Table 3. Ionization energy of some elements
Element	IE (eV)
bromine (Br)	11.81
ytterbium (Yb)	6.25